Mg2Pb5S5Se2 (Cm) (-3% uniaxial strain along [010]) was studied in DFT (r2SCAN), where its lattice parameter along the a axis equals 18.19 Å, its unit-cell parameter b equals 3.965 Å, its c equals 10.19 Å, its mass density equals 6.768 g/cm3, its average nearest-neighbor distance ⟨d_NN⟩ equals 2.752 Å and its minimum first-shell distance around Se equals 2.842 Å.

Within DFT (PBEsol), fct PtCo ((001)-plane biaxial strain: +4.5%) is found to have a lattice parameter along the a axis of 2.776 Å, a c of 3.471 Å, a mass density of 15.77 g/cm3, an average nearest-neighbor distance ⟨d_NN⟩ of 2.620 Å, a minimum first-shell distance around Pt of 2.620 Å and a longest Pt–X distance (X = first-shell neighbor) of 2.776 Å. As measured, unstrained PtCo (P4/mmm) has a = 2.691, c = 3.684 Å (diffraction). As measured, unstrained PtCo (phase not stated) has a density of 15.7 g/cm³ (X-ray density).

Within hybrid DFT (HSE06), V4Co4SiGe3 (P-43m) (at 16 GPa) is found to have a lattice parameter along the a axis of 5.298 Å, a mass density of 7.656 g/cm3, an average nearest-neighbor distance ⟨d_NN⟩ of 2.285 Å, a minimum first-shell distance around Ge of 2.304 Å, a longest Ge–X distance (X = first-shell neighbor) of 2.304 Å and a volume strain ε_V of -6.437 %.

LaPtAlSi2 (I4mm) was studied in DFT (r2SCAN), where its lattice parameter along the a axis equals 4.379 Å and its c equals 9.943 Å.